rSCAN gives Ga2SSe2 (C2/m, #12) a calculated bandgap of 0.6 eV.
r2SCAN+rVV10 shifted to the HSE06 gap predicts that Sn2ZrSe4 (Pbam, #55) has a calculated excess of the optical onset over the energy gap of 0.09 eV, a direct optical absorption onset E_onset at 10 μm⁻¹ of 2.07 eV and an ideal solar cell efficiency η (thickness L = 0.5 μm, direct absorption) of 27.6 %.
r2SCAN+rVV10 gives TaRb2FrTe4 (I-42m, #121) a calculated bandgap of 1.6 eV.
DFT (r2SCAN) gives Cu3Y3Sb4 (I-43d, #220) (absolute temperature 300 K) a median mean free path of heat-carrying phonons of 26 nm, a median phonon group velocity (heat-carrying modes) of 2.4 km s⁻¹ and a thermal-conductivity-weighted median phonon lifetime of 9.6 ps.
r2SCAN+U gives MoUO5 (C2/c, #15) an E_f of -2.7 eV/atom.
DFT (r2SCAN) gives niobium-germanium (Pm-3m, #221) a density of states within about 0.2 eV of the Fermi energy of 1.037 states/eV per atom, an average electron speed at the Fermi level of 3.425 10⁵ m/s, a direction-averaged ω_p of 5.125 eV and a direction-averaged ρλ of 9.492 10⁻¹⁶ Ω m². Measurements on Nb3Ge (Pm-3n) find a plasma energy of 4 eV (film, far-infrared transmission).
DFT (r2SCAN) gives non-crystalline (Al2O3)0.8(B2O3)0.2 (remark: a learned potential made the glass) a static k value of 7.645.
r2SCAN+U gives OsFeO4 (I41md, #109) an average Fe Bader charge of 1.95 e, an average Os Bader charge of 2.40 e and an average O Bader charge of -1.09 e.
HSE06 + SOC gives holes in α-GeSe (Pnma) a maximum PF/τ at 300 K of 12 ×10¹⁰ W/(m K² s), a maximum PF/τ at 600 K of 34 ×10¹⁰ W/(m K² s) and a maximum PF/τ at 900 K of 54 ×10¹⁰ W/(m K² s).
DFT (r2SCAN) gives Ag5YbRa2S6 (C2/m, #12) a volume of 24 Å^3/atom.
r2SCAN with HSE06's shift gives non-crystalline (In2O3)0.639(ZnO)0.361 (remark: a learned potential made the glass) a refractive index (633 nm) of 2.151.
r2SCAN shifted to the HSE06 gap predicts that 1:2 ordered perovskite barium calcium niobate has a refractive index perpendicular to the c axis at 589 nm of 2.13 and an index of refraction along c at a wavelength of 589 nm of 2.10.